[DFT-LDA] 3C-SiC (space group F-43m), +2% uniaxial strain along [110]: volume per atom = 10.2 Å3/atom; vs expt.: unstrained SiC (F-43m): volume = 10.35 Å³/atom (diffraction)